{"compound": "LaRh2In", "space_group": "P4/mmm", "method": "r2SCAN meta-GGA", "5d-projected local density of states at the Fermi level per eV per lanthanum atom": 0.12, "4f-projected local density of states at the Fermi level per eV per lanthanum atom": 0.025, "4d-projected local density of states at the Fermi level per eV per rhodium atom": 0.16, "5s-projected local density of states at the Fermi level per eV per indium atom": 0.10, "5p-projected local density of states at the Fermi level per eV per indium atom": 0.23}
{"compound": "C10H10BaO8S2", "space_group": "C2/c", "method": "r²SCAN+rVV10", "mean Bader basin volume V_Bader of Ba [Å³]": 24.0, "mean Bader basin volume V_Bader of H [Å³]": 4.3, "mean Bader basin volume V_Bader of C [Å³]": 10.7, "mean Bader basin volume V_Bader of O [Å³]": 16.7, "mean Bader basin volume V_Bader of S [Å³]": 5.0}
{"compound": "Ba2PdPoO6", "space_group": "Fm-3m", "method": "r2SCAN meta-GGA", "cell volume per atom [Å^3/atom]": 15}
{"compound": "C20H15Br2NO", "space_group": "P-1", "method": "r²SCAN+rVV10", "mean Bader basin volume V_Bader of C [Å³]": 10.7, "mean Bader basin volume V_Bader of H [Å³]": 6.5, "mean Bader basin volume V_Bader of O [Å³]": 16.0, "mean Bader basin volume V_Bader of N [Å³]": 12.7, "mean Bader basin volume V_Bader of Br [Å³]": 36.4}
{"compound": "Nb3B4(001) [Immm]/InP(110) [F-43m]", "method": "r²SCAN+rVV10", "shortest interatomic distance across the interface [Å]": 2.03, "dipole potential step across the interface [eV]": -0.92}
{"compound": "EuAuAs", "space_group": "P63/mmc", "method": "r2SCAN meta-GGA", "bulk modulus [GPa]": 67}
{"compound": "MnPd6Ag", "space_group": "P4/mmm", "method": "r2SCAN meta-GGA", "(ρλ)_max (worst transport axis) [×10⁻¹⁶ Ω m²]": 13.4}
{"compound": "CuRhF5", "space_group": "C2/c", "method": "r²SCAN+rVV10", "hole effective mass along the c axis [m_e]": 1.8, "m_h* normal to the bc plane [m_e]": 21}
{"compound": "lutetium monoselenide (LuSe)", "space_group": "P6_3/mmc", "method": "MS-PBEl", "remark": "doubtful: it includes the strain energy of another functional's geometry", "formation energy from the elements [eV/atom]": -1.6}
{"compound": "CuGeP2", "space_group": "I-42d", "system": "(001) plane strained biaxially by +2%", "method": "r2SCAN meta-GGA", "length of lattice vector a [Å]": 5.431, "unit-cell edge length c [Å]": 10.24, "ρ_calc [g/cm^3]": 4.358, "average nearest-neighbour interatomic distance [Å]": 2.287, "distance from germanium to the closest atom in its first coordination shell [Å]": 2.350, "longest center-to-vertex distance in the Ge coordination polyhedron [Å]": 2.350}
{"compound": "Ag2MgSiTe4", "space_group": "Pc", "method": "Boltzmann equation in r²SCAN", "ratio of coherence conductivity κ_c to total lattice thermal conductivity κ_L at 300 K (BTE with the r2SCAN functional) [%]": 12.08, "r2SCAN Boltzmann-transport lattice thermal conductivity anisotropy (highest/lowest direction) at 300 K": 1.21, "smallest principal value of the lattice thermal conductivity tensor at 300 K from the Boltzmann transport equation with r²SCAN [W/m·K]": 0.73, "mean fractional phonon linewidth ⟨Γ/ω⟩ at T = 300 K from r²SCAN [%]": 4.1, "κ_l,avg (300 K, phonon BTE, r2SCAN) [W/m·K]": 0.81}
{"compound": "In3GaAs4", "space_group": "P3m1", "system": "(11-20) slab, 6.3 Å thick film", "measured": "bulk In3GaAs4 (alloy, F-43m): band gap = 0.57 eV (13 K, photoluminescence)", "method": "HISS+SOC", "calculated smallest direct gap [eV]": 1.765}
{"compound": "Co2GaAl", "space_group": "Fm-3m", "method": "r2SCAN meta-GGA", "θ_CW [K]": -206}
{"compound": "Rb3KPo2", "space_group": "P-4m2", "method": "r2SCAN meta-GGA", "cell volume per atom [Å^3/atom]": 54}
{"compound": "Hf6RuBi2", "space_group": "P-62m", "method": "r2SCAN meta-GGA", "shear modulus [GPa]": 57.5, "E-modulus [GPa]": 149, "Poisson's ratio (μ)": 0.30, "ρ_calc [g/cm^3]": 13.4, "hydrostatic bulk modulus [GPa]": 122, "universal anisotropy index A^U": 0.39}
{"compound": "Ba5Ir6O18", "space_group": "Im-3", "method": "r2SCAN meta-GGA", "site magnetic moment (max.) [μB]": 0.54, "magnetization [T]": 0.00, "abs(P(E_F)) [%]": 0.00, "energetic preference for ferromagnetism over the lowest-lying alternative ordering [meV per magnetic atom]": -5}
{"compound": "monoclinic yttrium(III) oxide", "space_group": "C2/m", "system": "S_O, on the 2a site, fractional coordinates 0, 0, 0", "method": "r²SCAN with HSE06 band edges", "remark": "further charges may be stable", "zero-phonon line (ZPL) for electron capture at q = +1 [eV]": 4.73, "E_rel (e⁻ capture at q = +1) [eV]": 0.58, "average vibrational quantum for electron capture by a centre of charge +1 [meV]": 49, "Huang–Rhys factor S (lower bound, electron capture, q = +1)": 11.8, "PL peak position for radiative electron capture by the +1 charge state [eV]": 4.15}
{"compound": "Ti6SiBi2", "space_group": "P-62m", "method": "r2SCAN meta-GGA", "calculated energy gap [eV]": 0.0}
{"compound": "m-zirconium oxide", "system": "nearest-neighbor Sc_Zr–Ca_Zr pair", "method": "HSE06 hybrid DFT", "remark": "the host may rearrange around Ca_Zr–Sc_Zr(-1)", "(-3/-1) thermodynamic transition level above the valence band edge [eV]": 1.62, "(-3/-1) thermodynamic transition level below the conduction band edge [eV]": 3.59}
{"compound": "C12H12BIN8Pb", "space_group": "P-1", "method": "r²SCAN+rVV10", "main component V_zz of the EFG tensor at Pb [×10²¹ V/m²]": -18.5, "asymmetry parameter of the electric field gradient at Pb": 0.34, "main component V_zz of the EFG tensor at B [×10²¹ V/m²]": 0.093, "asymmetry parameter of the electric field gradient at B": 0.97, "modulus of the boron nuclear quadrupole coupling e²Qq/h [MHz]": 0.091, "frequency of the uppermost B NQR line [MHz]": 0.052}
{"compound": "Fr3H2I", "space_group": "P-3m1", "method": "r²SCAN+rVV10", "mean Bader basin volume V_Bader of Fr [Å³]": 47.3, "mean Bader basin volume V_Bader of H [Å³]": 21.1, "mean Bader basin volume V_Bader of I [Å³]": 58.7}
{"compound": "Rb6HCl2F3", "space_group": "C2/m", "method": "r²SCAN+rVV10", "number of electrons in occupied 2p states per F atom": 5.8, "mean energy of the filled fluorine 2p states measured from the valence band edge [eV]": -3.14}
{"compound": "Ba2USe2S2", "space_group": "I4/mmm", "method": "r²SCAN+rVV10", "number of electrons in occupied 5p states per Ba atom": 6.0, "occupied Ba 5p band center relative to the Fermi level [eV]": -14.24, "number of electrons in occupied 6d states per U atom": 2.6, "number of electrons in occupied 5f states per U atom": 3.0, "occupied U 5f band center relative to the Fermi level [eV]": -1.37, "number of electrons in occupied 4p states per Se atom": 5.0}
{"compound": "BaGaGeH", "space_group": "P3m1", "system": "holes", "method": "HSE06 + SOC", "maximum PF/τ at 300 K with a Seebeck coefficient of at least 100 μV/K in magnitude [×10¹⁰ W/(m K² s)]": 4.7, "maximum PF/τ at 600 K with a Seebeck coefficient of at least 100 μV/K in magnitude [×10¹⁰ W/(m K² s)]": 26}